We ran r2SCAN+U on NiFeOF3 (P-421m) and found that its calculated minimum direct energy gap is 2.58 eV.

When RbCuAlF6 (P4mm) is calculated with r2SCAN meta-GGA, the calculated minimum direct energy gap is 1.31 eV.

As measured, AlP (zincblende, F-43m) has a smallest direct gap of 3.62 eV (300 K, excitonic gap, photoluminescence). We ran HSE06 hybrid DFT on wurtzite aluminum phosphide (P63mc) and found that its calculated minimum direct energy gap is 3.22 eV.

When cesium perchlorate (CsClO4) (Pnma) is calculated with HSE06 hybrid DFT, the calculated minimum direct energy gap is 7.77 eV.

When CuSe2Cl (P21/c) is measured, the band gap is 1.45 eV. When CuSe2Cl (I212121) is calculated with HSE06 hybrid DFT, the calculated minimum direct energy gap is 1.68 eV.

When K2SiBr6 (Fm-3m) is calculated with HSE06 hybrid DFT, the calculated minimum direct energy gap is 2.39 eV.

We ran r2SCAN meta-GGA on Li5Ca3C6N3(CN2) (Cm) and found that its calculated minimum direct energy gap is 3.15 eV.

We ran HSE06 hybrid DFT on Li2CrO3 (C2/m) and found that its calculated minimum direct energy gap is 2.60 eV and its crystal density is 3.79 g/cm^3.

When ordered K1.5Na0.5MoO4 (P-3m1) is calculated with HSE06 hybrid DFT, the calculated minimum direct energy gap is 6.26 eV, the crystal density is 3.11 g/cm^3 and the energy relative to the most stable decomposition products is 4 meV/atom.

When KVCl6 (C2/c) is calculated with HSE06 hybrid DFT, the calculated minimum direct energy gap is 1.77 eV.

When sodium lanthanum sulfide (NaLaS2) (Cmmm) is calculated with HSE06 hybrid DFT, the calculated minimum direct energy gap is 2.66 eV, the crystal density is 3.71 g/cm^3 and the energy relative to the most stable decomposition products is 27 meV/atom.

When ZrSnO4 (Pmn21) is calculated with HSE06 hybrid DFT, the calculated minimum direct energy gap is 4.09 eV.

Measurements on ReSeS (alloy, P-1) find an optical gap of 1.39 eV (exciton peak in optical absorption). When rhenium sulfide selenide (ReSeS) (P-1) is calculated with HSE06 hybrid DFT, the calculated minimum direct energy gap is 1.85 eV.

We ran r2SCAN meta-GGA on SrCu2O4 (Ibam) and found that its calculated minimum direct energy gap is 1.31 eV.

Experimentally, BaCu2Se2 (Pnma) has a band gap of 1.63 eV (diffuse reflectance). We ran HSE06 hybrid DFT on BaCu2Se2 (Pnma) and found that its calculated minimum direct energy gap is 1.69 eV.

When TiI3Br (Pc) is calculated with HSE06 hybrid DFT, the calculated minimum direct energy gap is 2.01 eV.